DFT results

Within r²SCAN, BaCoSiO4 (space group P63) is found to have a volume of 15 A^3/atom.
AgPtBr2F4 (space group C2/m) was studied in r²SCAN, where its volume equals 18 A^3/atom.
Within LDA, BiSeCl (space group P21/m) is found to have a volume of 28 A^3/atom.
Within r2SCAN+rVV10, HgTaS2 (space group R-3m) is found to have a volume of 21 A^3/atom.
Within PBEsol, Pt2AgGa2 (space group P-3m1) is found to have a volume of 17 A^3/atom.
Ta2NbW9 (space group Immm) was studied in r²SCAN, where its volume equals 16 A^3/atom.
MgS3Zn2 (space group #36) was studied in r²SCAN, where its volume equals 21 A^3/atom.
C4Cr2HfSi (space group #156) was studied in HSE06, where its volume equals 11 A^3/atom.
Within r²SCAN, CuSc2Si2 (space group #12) is found to have a volume of 17 A^3/atom.
Within r2SCAN+U, O3Ti2 (space group #15) is found to have a volume of 11 A^3/atom. In the lab, O3Ti2 (R-3c) shows a volume of 10.53 Å³/atom (diffraction).
IrSc4Zn3 (space group #123) was studied in PBEsol, where its volume equals 17 A^3/atom.
Within r2SCAN+rVV10, PTe2Zr2 (space group #164) is found to have a volume of 26 A^3/atom.
KH2S3 (space group P1) was studied in r2SCAN+rVV10, where its volume equals 22 A^3/atom.
CNbTi (space group #160) was studied in LDA, where its volume equals 13 A^3/atom.
Y4CBrCl4 (space group C2/m) was studied in r2SCAN+rVV10, where its volume equals 24 A^3/atom.
AsNiTe (space group #31) was studied in HISS, where its volume equals 19 A^3/atom.